DFT results

At the a hybrid's calculation of manganese's light (HSE06 ΔSCF on r²SCAN+U's structure, scaled to measurement) level, CaZrTeO$_6$ [P312, no. 149] shows an E$_{em}$(Mn²⁺) of 2.446 eV. At the a hybrid's calculation of manganese's light (HSE06 ΔSCF on r²SCAN+U's structure, scaled to measurement) level, BaCa$_2$(AsO$_4$)$_2$ [R-3, no. 148] shows an E$_{em}$(Mn²⁺) of 2.277 eV. At the a hybrid's calculation of manganese's light (HSE06 ΔSCF on r²SCAN+U's structure, scaled to measurement) level, MgBeAlF$_7$ [Cmce, no. 64] shows an E$_{em}$(Mn²⁺) of 2.16 eV. At the a hybrid's calculation of manganese's light (HSE06 ΔSCF on r²SCAN+U's structure, scaled to measurement) level, Zn$_4$TiGe$_2$SiN$_8$ [P2$_1$, no. 4] shows an E$_{em}$(Mn²⁺) of 2.03 eV. According to a hybrid's calculation of manganese's light (HSE06 ΔSCF on r²SCAN+U's structure, scaled to measurement), ordered Mg$_{0.5}$Zn$_{0.5}$Se [Pmn2$_1$, no. 31] has an E$_{em}$(Mn²⁺) of 2.194 eV. According to a hybrid's calculation of manganese's light (HSE06 ΔSCF on r²SCAN+U's structure, scaled to measurement), MgGa$_2$GeN$_4$ [Pmn2$_1$, no. 31] has an E$_{em}$(Mn²⁺) of 2.116 eV.